{"compound": "NaSbN2", "space_group": "I-42d", "method": "r2SCAN meta-GGA", "magnetic moment per atom [μB/atom]": 0.00}
{"compound": "NaLiSiF₆", "space_group": "F4̄3m", "method": "DFT (PBE)", "volume [Å3/atom]": 11.7}
{"compound": "HfSnO₄", "space_group": "P2/c", "method": "HSE06 hybrid DFT", "calculated band gap [eV]": 5.27}
{"compound": "tavorite-type Fe(SO₄)(OH)", "method": "HSE06 hybrid DFT", "calculated band gap [eV]": 3.88}
{"compound": "Cu3Au-type TiPt₃", "method": "PET-OMat-S (machine-learned potential)", "volume [Å3/atom]": 15.3, "lab value": "volume = 14.80 Å³/atom (diffraction)"}
{"compound": "Hf₅Sn₂Te₃Se₉", "space_group": "Cm", "method": "r²SCAN+rVV10", "calculated density [g/cm^3]": 6.95, "formation energy ΔEcp relative to the most competing phases [meV/atom]": 35, "cohesive energy of the solid [eV per atom]": 5.00}
{"compound": "NaV2F5", "space_group": "I4mm", "method": "a study of an altermagnet's splitting in HSE06 (with r²SCAN+U's k-mesh correction)", "remark": "from a coarse k-mesh", "mean AM spin splitting at the HSE06 level [eV]": 0.210}
{"compound": "Ca2NF", "space_group": "I41/amd", "system": "compare: mixture", "method": "LDA against the same mixture", "ΔE_LDA vs. competing-phase mixture [meV/atom]": -80}
{"compound": "Ba2Bi4GeS10", "space_group": "P42/mbc", "method": "r²SCAN, of the electrons alone, at long wavelengths", "optical refractive index": 2.725, "birefringence Δn": 0.105}
{"compound": "CsNaSe", "space_group": "P63/mmc", "method": "r²SCAN+rVV10", "magnetic moment per atom [μB/atom]": 0.00}
{"compound": "GdCr₂Si₂C", "space_group": "P4/mmm", "method": "r2SCAN meta-GGA", "calculated density [g/cm^3]": 6.49, "cohesive energy of the solid [eV per atom]": 5.10, "DOS(EF) [per eV per atom]": 0.43}
{"compound": "HfTiN", "space_group": "Cmmm", "method": "a learned potential, which relaxed it where DFT didn't", "volume V from ML-potential-only geometry optimization [Å3/atom]": 13.77, "ML-potential formation energy at its own relaxed geometry [eV per atom]": -1.320, "MLIP hull distance at the MLIP-optimized geometry [meV/atom]": 20}
{"compound": "Sc₄BiSb₃", "space_group": "Pm3̄m", "method": "PET-OMAD-S (machine-learned potential)", "bulk modulus B [GPa]": 67}
{"compound": "vacancy-ordered double perovskite Cs₂PbCl₆", "method": "DFT (PBEsol)", "bulk modulus B [GPa]": 11}
{"compound": "RhCuAg₂", "space_group": "P4/mmm", "method": "DFT-LDA", "DOS within ~0.2 eV of EF [states/eV per atom]": 0.883, "mean Fermi speed [10⁵ m/s]": 3.627, "spin polarization ratio near the Fermi energy [%]": -16.74, "largest local magnetic moment (spin contribution) [μB]": 0.247}
{"compound": "Al₃CrO₆", "space_group": "R3̄", "method": "r²SCAN+U", "bulk modulus B [GPa]": 250}
{"compound": "BaSr₂Ti₂O₇", "space_group": "I4/mmm", "method": "r2SCAN meta-GGA", "volume [Å3/atom]": 13.3}
{"compound": "Li₄NCl", "space_group": "R3̄m", "method": "r²SCANh", "calculated band gap [eV]": 2.88}
{"compound": "Mo₂NbCN₂", "space_group": "I4mm", "method": "SevenNet-l3i5 (machine-learned potential)", "remark": "doubtful: it relaxed to a cell whose proportions differ from the given one's by over 8%", "lowest optical phonon frequency at Γ (imaginary shown as negative) [cm⁻¹]": -68.45}
{"compound": "ZnNi(CN)₄", "space_group": "P4/nmm", "method": "r2SCAN meta-GGA", "remark": "without LO-TO splitting", "ω_max(Γ) [cm⁻¹]": 2264, "lab value": "ZnNi(CN)4 (P42/mcm): highest zone-centre phonon = 2214 cm⁻¹ (powder, Raman spectroscopy)"}
{"compound": "TiTa₂Ru₃", "space_group": "P4/mmm", "method": "DFT (PBEsol)", "DOS within ~0.2 eV of EF [states/eV per atom]": 0.873, "Voigt–Reuss–Hill shear modulus [GPa]": 90.45, "aggregate Young's modulus Y (VRH) [GPa]": 243.1, "single-crystal elastic constant C11 [GPa]": 403.6, "single-crystal elastic constant C12 [GPa]": 168.0, "single-crystal elastic constant C13 [GPa]": 210.9}
{"compound": "Sr₃SCl₄", "space_group": "P6₃mc", "method": "r2SCAN meta-GGA", "calculated density [g/cm^3]": 3.00, "formation energy ΔEcp relative to the most competing phases [meV/atom]": 57, "cohesive energy of the solid [eV per atom]": 4.39}
{"compound": "TlCrSe₂", "space_group": "P3̄m1", "method": "r²SCAN+rVV10", "calculated density [g/cm^3]": 7.39, "formation energy ΔEcp relative to the most competing phases [meV/atom]": -11, "cohesive energy of the solid [eV per atom]": 3.60, "DOS(EF) [per eV per atom]": 0.05}
{"compound": "HgPb₅Bi₂", "space_group": "Pmm2", "method": "r²SCAN+rVV10", "volume [Å3/atom]": 30.5}
{"compound": "Fe₂Sc₃Ga₃S₁₂", "space_group": "P6₃", "method": "r2SCAN meta-GGA", "volume [Å3/atom]": 21.6}
{"compound": "rock-salt CdS", "space_group": "Fm-3m", "method": "PET-OMAD-S (machine-learned potential)", "ΔEf [eV per atom]": -0.55, "lab value": "CdS (greenockite, P63mc): formation enthalpy = -161.9 kJ/mol (298.15 K)"}
{"compound": "Hf₂ZrS₅Se", "space_group": "Cm", "system": "two-dimensional crystal, 1L", "method": "PET-OMat-S+D3(BJ) (machine-learned potential)", "cleavage energy Ecl [J/m^2]": 0.41}
{"compound": "Cu3Au-type PtCu₃", "system": "-0.75% (111) biaxial strain", "method": "DFT (PBEsol)", "remark": "doubtful", "ab-plane electron-phonon resistivity at 300 K [micro-ohm cm]": 3.182, "phonon-limited resistivity along the c axis at 300 K [micro-ohm cm]": 3.465, "electron-phonon mass enhancement parameter λ": 0.117, "electron mean free path (EMFP) at 300 K [nm]": 29.47, "lab value": "unstrained PtCu3 (ordered L1_2, Pm-3m): resistivity = 2.7 μΩ cm (298 K, phonon part only, residual resistivity subtracted)"}
{"compound": "Th2Si", "space_group": "I4/m", "method": "r2SCAN meta-GGA", "ΔEf [eV per atom]": -0.56}
{"compound": "CsTaN₂", "space_group": "I4̄2d", "method": "HSE06 hybrid DFT", "calculated band gap [eV]": 3.24, "lab value": "CsTaN2 (Fd-3m): band gap = 2.2 eV (powder, diffuse reflectance)"}
{"compound": "Sr2HfSiO6", "space_group": "Fm-3m", "method": "r²SCAN+rVV10", "magnetic moment per atom [μB/atom]": 0.00}
{"compound": "YGaN₂", "space_group": "P3m1", "method": "DFT-LDA", "remark": "doubtful", "direction-averaged optical dielectric constant": 7.239, "static refractive index n(0) averaged over directions": 2.690}